DFT results

crystal; symmetry; case; lab value; theory; remark; highest zone-center phonon frequency [cm⁻¹]
Ba2YNbO6; No. 225; -; highest zone-centre phonon = 806 cm⁻¹ (powder, Raman); r2SCAN; without LO-TO splitting; 808
Ti3Ru2Al; No. 123; -; -; PBEsol; without LO-TO splitting; 355
RhCu2Ga; No. 123; uniaxially strained by +1% along [110]; -; PBEsol; without LO-TO splitting; 250
Zn(N3)2; P21/c; -; -; r2SCAN+rVV10; without LO-TO splitting; 2278
rutile-type ZrO2; -; -; ZrO2 (monoclinic, P21/c): highest zone-centre phonon = 753 cm⁻¹ (powder, Raman spectroscopy); r2SCAN; without LO-TO splitting; 778
Mg2BeHg3Se3Te3; No. 8; -; -; PET-MAD-S 1.6 (machine-learned potential); without LO-TO splitting; 372
Li2Cu3(SeO3)2(SeO4)2; C2/c; -; -; r2SCAN; without LO-TO splitting; 902
LaSc2Ga3; No. 123; under biaxial strain of -1.6% in the (001) plane; -; HSE06; without LO-TO splitting; 228
TaHfMoP3; R3; -; -; PET-OMAD-S (machine-learned potential); without LO-TO splitting; 382
Fe6Al2N; No. 123; -; -; PET-OMat-S (machine-learned potential); without LO-TO splitting; 555
Ta4Pt3; No. 191; -; -; EAM (force field); without LO-TO splitting; 209
Au5AgSi; P4/mmm; -; -; PET-OMAD-S (machine-learned potential); without LO-TO splitting; 289
Na2GaBO4; No. 82; -; -; SevenNet-l3i5 (machine-learned potential); without LO-TO splitting; 829
BaPdIn2; Cmcm; -; -; PET-MAD-S 1.6 (machine-learned potential); without LO-TO splitting; 152
InAlTe3; No. 11; applied [010]–[001] shear of +3.6%; -; MACE-MPA-0+D3(BJ) (machine-learned potential); without LO-TO splitting; 353
Mg2LaZn2; I4/mmm; -1% biaxial strain in the (110) plane; -; SevenNet-l3i5 (machine-learned potential); without LO-TO splitting; 245